BaGaH₅ [F-43m, No. 216] by r2SCAN → density 4.11 g/cm3, E_compound − E_competing phases 15 meV per atom, cohesive energy (E_coh) 2.69 eV atom⁻¹
BaSi [Cmcm, No. 63], keeping the SrSi lattice by PBE+D3(BJ) → calculated band gap 0.00 eV
CsAuO [I4/mmm, No. 139] by r2SCAN with spin-orbit coupling → valence-band-edge spin splitting calculated with r²SCAN 0.000 meV, r2SCAN-calculated Rashba SOC parameter α of the VB edge 0.00 eV Å, spin splitting at the bottom of the conduction band with the r2SCAN meta-GGA 0.000 meV, Rashba parameter at the conduction band minimum (r2SCAN) 0.00 eV Å, valley splitting energy at the top of the valence band with the r2SCAN meta-GGA 0.000 meV
ZrSiC₂ [P3m1, No. 156] by PW91 (remark: doubtful: it includes the strain energy of another functional's geometry) → formation energy from the elements -0.06 eV atom⁻¹
Janus SnSSe [P3m1], +3% biaxial strain in the (0001) plane by LDA → average volume per atom 23.2 Å³ per atom
CsTaB₂O₆ [Amm2, No. 38] by PBEsol → density 4.90 g/cm3
Cd₂Sn₃S₈ [R-3m, No. 166] by r2SCAN+rVV10 → formation energy from the elements -0.53 eV atom⁻¹
Y₂HgO₂ [I4/mmm, No. 139] by a learned potential, on a structure that the potential relaxed and DFT didn't → volume of the MLFF-optimized structure without DFT optimization 18.11 Å³ per atom, formation energy from a machine-learning potential on its own relaxed structure without DFT relaxation -2.809 eV atom⁻¹, MLIP energy above competing phases (MLIP-relaxed structure, no DFT relaxation) 63 meV per atom
Ba-I, under 3 GPa pressure by LDA → ⟨vF⟩ 4.969 10⁵ m/s, orientationally averaged unscreened plasma frequency 4.402 eV, orientationally averaged ρλ figure of merit 14.83 10⁻¹⁶ Ω m²
CdI2-type PdTe₂, (0001)-plane biaxial strain: +1.2% by RPBE → calculated band gap 0.00 eV [expt.: unstrained PdTe2 (P-3m1): band gap = 0 eV (a metal, no gap)]
ScInAlN₃ [P3m1, No. 156], uniaxial strain ε = +2% along [0001] by PET-OMat-S (machine-learned potential) → average volume per atom 11.1 Å³ per atom
ordered Sn₀.₇₅Ge₀.₂₅Se₂ [P-3m1, No. 164] by r2SCAN+rVV10 (remark: doubtful: it includes the strain energy of another functional's geometry) → formation energy from the elements -0.36 eV atom⁻¹
TaWNbRu [F-43m, No. 216] by r2SCAN → density of states within about 0.2 eV of the Fermi energy 0.421 states/eV per atom, ⟨vF⟩ 3.404 10⁵ m/s, G_Hill 119.1 GPa, Young's modulus (Voigt–Reuss–Hill average) 309.5 GPa, C11 465.5 GPa, C12 153.1 GPa
YScTa2O8 [P2] by PBEsol (remark: doubtful) → electron band mass 1.75 m_e
NaCuNiF₆ [P-31c, No. 163] by r2SCAN+U → saturation magnetic polarisation Js 0.00 T, magnetic energy difference ΔE = E_other − EFM (lowest-energy other order) -121 meV per magnetic atom
K₂HgGeO₄ [I-4, No. 82] by r2SCANh → formation energy from the elements -1.52 eV atom⁻¹
NaInSe₂ [R-3m, No. 166] by PBEsol on HSE06 bands + spin-orbit coupling → orientation-averaged electron mobility at 300 K 80.39 cm²/Vs, mobility of electrons within the basal plane at T = 300 K 88.28 cm²/Vs, electron mobility along the c axis at 300 K 64.60 cm²/Vs, 300 K electron mobility averaged within the strain plane 88.28 cm²/Vs, out-of-plane component of the electron mobility μn under in-plane strain (300 K) 64.60 cm²/Vs, Tr(μh)/3 at T = 300 K 10.96 cm²/Vs
AcFe₂P₂ [I4/mmm, No. 139] by r2SCAN → average volume per atom 17.9 Å³ per atom
InSn₂I₄Cl [I4/mcm, No. 140] by r2SCAN → formation energy from the elements -0.63 eV atom⁻¹
stishovite (SiO2) [P42/mnm], at 8 GPa by PBEsol → average volume per atom 7.7 Å³ per atom [expt.: SiO2 (P42/mnm) at ambient pressure: volume = 7.75 Å³/atom (diffraction)]
ordered H₂Cd₀.₅Zn₀.₅O₂ [P2/m, No. 10], 2D slab, 1-layer slab by rev-vdW-DF2 → energy of cleavage 0.48 J/m2
Tl₄SnS₃ [I4cm, No. 108] by r2SCAN → density 7.60 g/cm3, E_compound − E_competing phases 59 meV per atom, cohesive energy (E_coh) 2.95 eV atom⁻¹ [expt.: Tl4SnS3 (P4/ncc): density = 7.85 g/cm³ (directly measured density)]
NaLaCuTe₄ [P4/nmm, No. 129] by r2SCAN → calculated band gap 0.00 eV
GaIn2 [Fm-3m] by r2SCAN → density of states within about 0.2 eV of the Fermi energy 0.494 states/eV per atom, orientationally averaged unscreened plasma frequency 8.620 eV, orientationally averaged ρλ figure of merit 8.616 10⁻¹⁶ Ω m²